Calculated properties

PET-OMat-S (machine-learned potential) predicts that omega-phase hafnium metal has a V/N of 22.3 Å^3/atom. In the lab, Hf (P63/mmc) shows a volume of 22.38 Å³/atom (diffraction).

r2SCAN meta-GGA predicts that PtFeP6 [C2/m] has a V/N of 15.4 Å^3/atom.

r2SCAN+rVV10 gives PtCs2Te2 [Immm] a V/N of 37.6 Å^3/atom.

DFT (PBEsol) gives fluorite-type lanthanum dihydride [Fm-3m] (biaxially strained by -1% in the (001) plane) a V/N of 14.5 Å^3/atom. When unstrained LaH2 (Fm-3m) is measured, the volume is 15.09 Å³/atom (diffraction).